Within r2SCAN+SOC, holes in SrMg2As2 [P-3m1] is found to have a highest power factor over relaxation time (300 K) of 6.3 ×10¹⁰ W/(m K² s), a highest power factor over relaxation time (600 K) of 23 ×10¹⁰ W/(m K² s) and a highest power factor over relaxation time (900 K) of 45 ×10¹⁰ W/(m K² s). When unstrained AlAs (F-43m) is measured, the static permittivity is 10.06 (300 K, derived from the measured refractive index). Within PBEsol+D4, zinc-blende AlAs [F-43m] (+2% biaxial strain in the (111) plane, other dimensions held) is found to have a static permittivity of 11.8. Nb₆CaCs₂Cl₁₈ [R3̄] was studied in r2SCAN+rVV10, where its energy of formation equals -1.90 eV/atom. LaNi4As2 [R-3m] was studied in r²SCAN, where its interband ε2 (3 eV) equals 8.9 and its interband ε2 (5 eV) equals 8.9. Within r²SCAN, MnMo₂B₂ [P4/mbm] (remark: metallic, and in good metals electrons carry most of the heat) is found to have an electronic thermal conductivity by Wiedemann Franz at 300 K (PBEsol) of 19 W/(m K), a bulk over shear modulus of 1.45, a longitudinal sound speed of 7.97 km/s, a transverse sound speed of 4.78 km/s, a mean sound speed of 5.29 km/s, a Debye temperature of 716 K and a minimum lattice thermal conductivity of 2.0 W/(m K). Within r2SCAN+U, CrMn₃O₆ [R3̄] (T/K = 300) is found to have a cubic forces at classical thermal displacements percent of harmonic of 14, a four phonon percent of heat carrying phonons scattering of 7 and a tunnelling percent of conductivity of 9. Within GGA-PBEsol, Zn₂CuHf₃ [P4/mmm] is found to have a lowest optical phonon at the zone centre (negative if imaginary) of 76.88 cm⁻¹. Within HSE, the (010) ordered Cs₀.₅K₀.₅C surface [Pnma] (11.7 Å thick film) is found to have a surface energy of 0.25 J/m2.